First-principles data

[GFN1-xTB (tight binding)] zinc-blende aluminum phosphide [F-43m]: volume per atom = 22 Å3/atom
[r2SCAN+U+rVV10] FeTiF8 (iron titanium fluoride) [Cmmm]: volume per atom = 12 Å3/atom
[DFT-r2SCAN] MgZnSi2O6 [Pbca]: volume per atom = 11 Å3/atom
[SevenNet-0 (machine-learned potential)] LaNbSe4 (lanthanum niobium selenide) [C2/c]: volume per atom = 27 Å3/atom
[DFT-r2SCAN] K2Si2O5 [Aea2]: volume per atom = 16 Å3/atom [lab value: K2Si2O5 (Cc): volume 15.15 Å³/atom (150 K, diffraction)]
[r2SCAN+U] KFeMo2O8 (potassium iron molybdenum oxide) [P-3m1]: volume per atom = 17 Å3/atom
[DFT-PBE] Fe-Co compound Fe5Co3 [Im-3m]: volume per atom = 12 Å3/atom
[r2SCAN+U] MnFeF6 [C2]: volume per atom = 13 Å3/atom